The electron affinity of cobalt (Co) is 0.66 eV.

In the gas phase, sulfur (S) has an electron affinity of 2.08 eV as a free atom.

For iridium (Ir), the electron affinity is 1.56 eV.

The electron affinity of the neodymium (Nd) atom is 0.097 eV.

The electron affinity of antimony (Sb) is 1.05 eV.

Radon (Rn) has no positive electron affinity: its atomic anion is unbound.